Laboratory data

By experiment, one obtains for KGaP4O12 (C2/m, 72 atoms per cell, diffraction) a cell volume of 1041 Å³.